Calculated properties

HfVSi [P4/nmm] was studied in r²SCAN, where its N(E) within ~0.2 eV of EF equals 0.418 states/eV per atom, its Drude ħω_p (rms average over x, y and z) equals 3.827 eV, its ab-plane unscreened plasma frequency equals 4.255 eV, its intraband plasma frequency ωp (E ∥ c) equals 2.779 eV, its bulk resistivity × MFP, directional mean equals 16.89 10⁻¹⁶ Ω m² and its ρ0λ within the basal plane equals 13.66 10⁻¹⁶ Ω m².

Within HSE, 211 MAX phase V2AlC (+1.5% [1-100] uniaxial strain) is found to have a frequency of the lowest Γ-point optical mode (negative values denote imaginary frequencies) of 114.8 1/cm.

Within r²SCAN, hexagonal Tb2O3 (+2% isotropic strain within the (0001) plane) is found to have a net magnetization of 2.40 Bohr magnetons per atom.

Experiment gives unstrained ZnS (cubic, F-43m) an electronic permittivity of 5.13. Experiment gives unstrained ZnS (phase not stated) a refractive index of 2.35 (nominal, over 0.4-20 um). Experiment gives unstrained ZnS (wurtzite, P63mc) a size of the birefringence of 0.004 (single crystal, at 1400 nm). Within GGA-PBEsol, 15R-ZnS (+1.6% biaxial (0001) strain at constant perpendicular cell length) is found to have a frequency of the lowest Γ-point optical mode (negative values denote imaginary frequencies) of 49.02 1/cm, an average high-frequency dielectric constant of 6.046, a mean long-wavelength refractive index of 2.459 and a linear birefringence (e-ray index minus o-ray index) of 0.004.

Within HSE, Ga3In2S2 [R-3m] (remark: doubtful: it includes the strain energy of another functional's geometry) is found to have a formation energy per atom of 0.00 eV/atom.

Within r²SCAN, the MnIrGa(10-12) surface [P6_3/mmc] is found to have a surface energy γ of 1.46 J/m2.

Measurements on Sb2Se2Te (R3m) at ambient pressure find a volume of 28.79 Å³/atom (diffraction). Sb2Se2Te [R-3m] (at 1 GPa) was studied in PBEsol+D3(BJ), where its cell volume per atom equals 26.6 Å^3/atom.

Within HSE06 + spin-orbit coupling, holes in C6H12Cl2GeSe2 [Cmc21] is found to have a (PF/τ)_max (300 K) of 45 ×10¹⁰ W/(m K² s), a (PF/τ)_max (600 K) of 68 ×10¹⁰ W/(m K² s) and a (PF/τ)_max (900 K) of 81 ×10¹⁰ W/(m K² s).

Fm-3m Pd(100) on Fm-3m NiO(100) was studied in r2SCAN+rVV10, where its shortest interatomic distance across the interface equals 2.23 Å and its interface dipole equals 0.91 eV.

TlNiO3 [Pnma] was studied in r2SCAN+U, where its Tl 6s partial density of states at the Fermi level per eV per Tl atom equals 0.003, its Tl 6p partial density of states at the Fermi level per eV per Tl atom equals 0.005, its Ni 3d partial density of states at the Fermi level per eV per Ni atom equals 0.18 and its O 2p partial density of states at the Fermi level per eV per O atom equals 0.16.

SrTeO3 [P2_1/c] was studied in r²SCAN, where its average partial charge on strontium by Bader partitioning equals 1.66 e, its average partial charge on tellurium by Bader partitioning equals 2.25 e and its average partial charge on oxygen by Bader partitioning equals -1.30 e.

N-type carriers in ZnIn2Te4 [P-42m] was studied in HSE06 + spin-orbit coupling, where its 300 K Seebeck coefficient when doped to 1e+18 carriers per cubic centimeter equals -383 μV/K, its 300 K Seebeck coefficient when doped to 1e+19 carriers per cubic centimeter equals -207 μV/K and its 300 K Seebeck coefficient when doped to 1e+20 carriers per cubic centimeter equals -75 μV/K.

MgRhPdSb [F-43m] was studied in r²SCAN, where its ħω_p equals 5.68 eV, its Fermi velocity vF (rms) equals 5.74 ×10⁵ m/s and its ρ0 × λ equals 9.10 ×10⁻¹⁶ Ω m².

Within r²SCAN, Ag8Ga2Al3 [C2/m] is found to have a hyperbolic window width of 0.00 eV and an average interband contribution to Im(ε) in the 800–2500 nm range of 50.

Within r2SCAN+rVV10, a tetragonal ZnCN2(100)/tetragonal KN3(112) junction is found to have a work of separation of 0.56 J/m2, a shortest interatomic distance across the interface of 2.07 Å and an interface dipole of 1.30 eV.

ScAgAu3 [Cm] was studied in r²SCAN, where its formation energy per atom equals -0.53 eV/atom.

a-B12Co22Fe66 was studied in r²SCAN (remark: a learned potential made the glass; some cells are partly ordered), where its harmonic specific heat at 100 K equals 0.233 kJ/(kg K), its harmonic specific heat at 150 K equals 0.327 kJ/(kg K), its harmonic specific heat at 200 K equals 0.380 kJ/(kg K), its harmonic specific heat at 250 K equals 0.412 kJ/(kg K), its harmonic specific heat at room temperature equals 0.432 kJ/(kg K) and its harmonic specific heat at 400 K equals 0.454 kJ/(kg K).

CaHf5TiTaCo7Sb7As [R3m] was studied in HSE, where its calculated bandgap equals 0.50 eV.

Within r2SCAN + spin-orbit coupling, CsLu(SeO4)2 [P-3] is found to have an energy separation of the spin-split valence bands of 0.00 meV, a spin-splitting parameter α of the valence band of 0.00 eV Å, a SOC-induced conduction-band spin splitting of 0.00 meV and a conduction-band spin-splitting coefficient α of 0.00 eV Å.

La5Ge2C2 [Pbam] was studied in r²SCAN, where its averaged La self-IFC equals 95 N/m, its averaged Ge self-IFC equals 72 N/m and its averaged C self-IFC equals 260 N/m.

Mg2ZrIr [F-43m] was studied in r²SCAN, where its optical absorption per unit volume of a small spherical particle in water between 400 and 700 nm equals 9.6 μm²/μm³ and its optical absorption per unit volume of a small spherical particle in water between 700 and 1350 nm equals 4.5 μm²/μm³.

Within r2SCAN + spin-orbit coupling, In2AlF9 [P321] is found to have a bandgap (r2SCAN, SOC included) of 5.53 eV.

Within r²SCAN, SrCaSi [P-62m] is found to have a Sr 4d partial density of states at the Fermi level per eV per Sr atom of 0.004, a Ca 3d partial density of states at the Fermi level per eV per Ca atom of 0.004 and a Si 3p partial density of states at the Fermi level per eV per Si atom of 0.009.

Mg4PdIn [I4/mcm] was studied in r²SCAN, where its reflectivity (450 nm) equals 71 %, its reflectivity (550 nm) equals 80 %, its reflectivity (633 nm) equals 82 % and its reflectivity (650 nm) equals 83 %.